Compound, Space group, Case, Functional, Remark, Result, lab value
MgTiZn, P4/nmm, on the lattice of MgHfZn, PBEsol+DMFT, -, electronic specific heat coefficient 6.015 mJ/(mol K²), -
MnCo5Ge3, P63/mcm, -, r2SCAN meta-GGA, -, energy above hull (E_hull) 149 meV atom⁻¹; cohesive energy 4.30 eV per atom; Fermi-level density of states 0.39 per eV per atom; band value of the electronic specific heat coefficient 8.19 mJ/(mol K²); ρ 8.84 g/cc, -
Ca3SeS2, "P-3m1, No. 164", -, r2SCAN meta-GGA, -, isochoric heat capacity C_V at T = 50 K 30.0 J/(mol K); isochoric heat capacity C_V at T = 100 K 87.0 J/(mol K); isochoric heat capacity C_V at T = 200 K 128.4 J/(mol K); isochoric heat capacity C_V at T = 298 K 139.8 J/(mol K); isochoric heat capacity C_V at T = 600 K 147.0 J/(mol K); isochoric heat capacity C_V at T = 1000 K 148.8 J/(mol K), -
BiSeI, Pnma, -, r²SCAN+rVV10, -, vibrational contribution to the entropy at 50 K 33.3 J/(mol K); vibrational contribution to the entropy at 100 K 70.5 J/(mol K); vibrational contribution to the entropy at 200 K 117.3 J/(mol K); vibrational contribution to the entropy at 298 K 146.1 J/(mol K); vibrational contribution to the entropy at 600 K 198.0 J/(mol K); vibrational contribution to the entropy at 1000 K 236.1 J/(mol K), "standard entropy 148.6 J/(mol K) (298 K, EMF)"
a-AsSbTeSe (atomic ratio As:Sb:Te:Se = 5:25:45:25), -, -, r²SCAN+rVV10, a learned potential made the glass, vibrational entropy at 300 K 5.83 k_B per atom; vibrational zero-point energy 18.9 meV atom⁻¹, -
NaTi2(PO4)3, R-3c, -, r2SCAN meta-GGA, -, isochoric heat capacity C_V at T = 50 K 43 J/(mol K); isochoric heat capacity C_V at T = 100 K 117 J/(mol K); isochoric heat capacity C_V at T = 200 K 227 J/(mol K); isochoric heat capacity C_V at T = 298 K 293 J/(mol K); isochoric heat capacity C_V at T = 600 K 389 J/(mol K); isochoric heat capacity C_V at T = 1000 K 423 J/(mol K), -
TiAl3-type Pt3V, -, "uniaxial [110] strain of +1.5%, laterally clamped", PBEsol+DMFT, -, electronic specific heat coefficient 16.904 mJ/(mol K²), -
CuAgPSe4, "I-4, No. 82", -, r²SCAN+rVV10, -, energy above hull (E_hull) 45 meV atom⁻¹; cohesive energy 3.20 eV per atom; Fermi-level density of states 0.88 per eV per atom; band value of the electronic specific heat coefficient 14.49 mJ/(mol K²); ρ 5.06 g/cc, -
Ag3LaP2S8, "C2/c, No. 15", -, r2SCAN meta-GGA, -, vibrational contribution to the entropy at 50 K 78 J/(mol K); vibrational contribution to the entropy at 100 K 185 J/(mol K); vibrational contribution to the entropy at 200 K 350 J/(mol K); vibrational contribution to the entropy at 298 K 466 J/(mol K); vibrational contribution to the entropy at 600 K 694 J/(mol K); vibrational contribution to the entropy at 1000 K 869 J/(mol K), -
MgPd3Ni2, P-3m1, -, PBEsol+DMFT, -, electronic specific heat coefficient 88.20 mJ/(mol K²), -
calcium cobalt silicide CaCoSi2, "P2_1/m, No. 11", -, PBEsol+DMFT at 600 K with a fixed double counting, -, "spectral weight on magnetic ions normalised to the total at the poorer edge of the DMFT energy gap, assigned 0 if there is no gap or a broad band sets it 0.00 %; electronic heat capacity coefficient by DMFT 3.6 mJ/(mol K²)", -
sodium chromium titanium sulfide Na2Cr2TiS6, "C2/m, No. 12", -, r2SCAN meta-GGA, -, isochoric heat capacity C_V at T = 50 K 45 J/(mol K); isochoric heat capacity C_V at T = 100 K 131 J/(mol K); isochoric heat capacity C_V at T = 200 K 219 J/(mol K); isochoric heat capacity C_V at T = 298 K 246 J/(mol K); isochoric heat capacity C_V at T = 600 K 267 J/(mol K); isochoric heat capacity C_V at T = 1000 K 272 J/(mol K), -
titanium zinc oxide Ti3Zn3O, "Fd-3m, No. 227", -, "r²SCAN, harmonic, at constant volume", -, "constant-volume heat capacity at 298 K (r2SCAN, harmonic approximation) 155.4 J/(mol K)", -
Sn4Te3Se, "Cmmm, No. 65", -, r²SCAN+rVV10, -, energy above hull (E_hull) 23 meV atom⁻¹; cohesive energy 3.32 eV per atom; Fermi-level density of states 0.011 per eV per atom; band value of the electronic specific heat coefficient 0.24 mJ/(mol K²); ρ 6.38 g/cc; DFT+SOC formation energy -0.297 eV per atom, -
lanthanum tantalum nitride La3Ta2N6, "I4/mmm, No. 139", -, r2SCAN meta-GGA, -, isochoric heat capacity C_V at T = 50 K 54 J/(mol K); isochoric heat capacity C_V at T = 100 K 119 J/(mol K); isochoric heat capacity C_V at T = 200 K 188 J/(mol K); isochoric heat capacity C_V at T = 298 K 222 J/(mol K); isochoric heat capacity C_V at T = 600 K 258 J/(mol K); isochoric heat capacity C_V at T = 1000 K 268 J/(mol K), -
LaIrAl2 intermetallic, "Cmcm, No. 63", -, r2SCAN meta-GGA, -, energy above hull (E_hull) 0.0 meV atom⁻¹; cohesive energy 5.43 eV per atom; Fermi-level density of states 0.72 per eV per atom; band value of the electronic specific heat coefficient 6.80 mJ/(mol K²); ρ 7.63 g/cc; DFT+SOC formation energy -0.871 eV per atom, -
yttrium rhodium germanide YRhGe3, "Pmn2_1, No. 31", -, r2SCAN meta-GGA, -, energy above hull (E_hull) 99 meV atom⁻¹; cohesive energy 4.86 eV per atom; Fermi-level density of states 0.25 per eV per atom; band value of the electronic specific heat coefficient 2.90 mJ/(mol K²); ρ 7.06 g/cc, -
scandium magnesium oxide Sc2MgO, "P6_3/mmc, No. 194", -, "r²SCAN, harmonic, at constant volume", -, "constant-volume heat capacity at 298 K (r2SCAN, harmonic approximation) 87.6 J/(mol K)", -
Ba6IrAgAu2, R3, -, r2SCAN meta-GGA, -, energy above hull (E_hull) 35 meV atom⁻¹; cohesive energy 3.33 eV per atom; Fermi-level density of states 0.54 per eV per atom; band value of the electronic specific heat coefficient 12.6 mJ/(mol K²); ρ 5.91 g/cc; DFT+SOC formation energy -0.406 eV per atom, -
Li3Ta12O31, Pm, -, r2SCAN meta-GGA, -, energy above hull (E_hull) 60 meV atom⁻¹; cohesive energy 7.07 eV per atom; Fermi-level density of states 0.009 per eV per atom; band value of the electronic specific heat coefficient 0.9 mJ/(mol K²); ρ 7.58 g/cc; DFT+SOC formation energy -2.975 eV per atom, -
yttrium manganese ruthenium carbide YMnRuC2, "I-4m2, No. 119", -, r2SCAN meta-GGA, -, energy above hull (E_hull) 256 meV atom⁻¹; cohesive energy 5.83 eV per atom; Fermi-level density of states 0.41 per eV per atom; band value of the electronic specific heat coefficient 4.80 mJ/(mol K²); ρ 7.00 g/cc, -
L12 Ni3V, -, -, PBEsol+DMFT, -, electronic specific heat coefficient 47.08 mJ/(mol K²), -
manganese arsenide Mn3As, "Cmcm, No. 63", -, r2SCAN meta-GGA, -, vibrational contribution to the entropy at 50 K 11.2 J/(mol K); vibrational contribution to the entropy at 100 K 42.8 J/(mol K); vibrational contribution to the entropy at 200 K 97.2 J/(mol K); vibrational contribution to the entropy at 298 K 134.0 J/(mol K); vibrational contribution to the entropy at 600 K 201.6 J/(mol K); vibrational contribution to the entropy at 1000 K 252.4 J/(mol K), -
RbC8, Fddd, -, r2SCAN meta-GGA, -, energy above hull (E_hull) 0.0 meV atom⁻¹; cohesive energy 6.91 eV per atom; Fermi-level density of states 0.20 per eV per atom; band value of the electronic specific heat coefficient 4.14 mJ/(mol K²); ρ 2.51 g/cc, Sommerfeld coefficient 5.814 mJ/(mol K²) (low-temperature calorimetry)
Sr8PdGe2, C2/m, -, r2SCAN meta-GGA, -, energy above hull (E_hull) 107 meV atom⁻¹; cohesive energy 2.76 eV per atom; Fermi-level density of states 0.44 per eV per atom; band value of the electronic specific heat coefficient 11.6 mJ/(mol K²); ρ 3.91 g/cc, -
Pd5AlSb, P4/mmm, -, r2SCAN meta-GGA, -, energy above hull (E_hull) 19 meV atom⁻¹; cohesive energy 4.39 eV per atom; Fermi-level density of states 0.15 per eV per atom; band value of the electronic specific heat coefficient 2.52 mJ/(mol K²); ρ 9.83 g/cc; DFT+SOC formation energy -0.575 eV per atom, -
SrZrP2O8, "P-1, No. 2", -, r2SCAN meta-GGA, -, isochoric heat capacity C_V at T = 50 K 35 J/(mol K); isochoric heat capacity C_V at T = 100 K 88 J/(mol K); isochoric heat capacity C_V at T = 200 K 157 J/(mol K); isochoric heat capacity C_V at T = 298 K 199 J/(mol K); isochoric heat capacity C_V at T = 600 K 260 J/(mol K); isochoric heat capacity C_V at T = 1000 K 283 J/(mol K), -
HfCuGaAl intermetallic, "Pmmm, No. 47", -, DFT (PBEsol), -, lowest Γ-point phonon frequency excluding acoustic modes (imaginary reported as negative) 105.1 cm-1; average linear thermal expansion coefficient at room temperature 12.15 ×10⁻⁶ K⁻¹; Grüneisen γ(300 K) 1.845; constant-pressure heat capacity (Cp) at room temperature 96.52 J/(mol K); third-law entropy at 298.15 K 135.12 J/(mol K), -
TaHfO3N, "P2_1, No. 4", -, r2SCAN meta-GGA, -, isochoric heat capacity C_V at T = 50 K 15.0 J/(mol K); isochoric heat capacity C_V at T = 100 K 42.0 J/(mol K); isochoric heat capacity C_V at T = 200 K 84.0 J/(mol K); isochoric heat capacity C_V at T = 298 K 109.2 J/(mol K); isochoric heat capacity C_V at T = 600 K 136.8 J/(mol K); isochoric heat capacity C_V at T = 1000 K 144.6 J/(mol K), -
nickel vanadium fluoride NiVF6, "P-1, No. 2", -, r²SCAN+U, -, isochoric heat capacity C_V at T = 50 K 24.8 J/(mol K); isochoric heat capacity C_V at T = 100 K 72.8 J/(mol K); isochoric heat capacity C_V at T = 200 K 134.4 J/(mol K); isochoric heat capacity C_V at T = 298 K 162.4 J/(mol K); isochoric heat capacity C_V at T = 600 K 188.8 J/(mol K); isochoric heat capacity C_V at T = 1000 K 195.2 J/(mol K), -
Rh3Be5, Cmmm, -, r2SCAN meta-GGA, -, energy above hull (E_hull) 0.0 meV atom⁻¹; cohesive energy 5.03 eV per atom; Fermi-level density of states 0.12 per eV per atom; band value of the electronic specific heat coefficient 2.32 mJ/(mol K²); ρ 7.36 g/cc, -
magnesium zinc arsenide MgZn2As2, "P-3m1, No. 164", -, r2SCAN meta-GGA, -, vibrational contribution to the entropy at 50 K 21.5 J/(mol K); vibrational contribution to the entropy at 100 K 66.5 J/(mol K); vibrational contribution to the entropy at 200 K 136.5 J/(mol K); vibrational contribution to the entropy at 298 K 183.0 J/(mol K); vibrational contribution to the entropy at 600 K 268.0 J/(mol K); vibrational contribution to the entropy at 1000 K 331.5 J/(mol K), -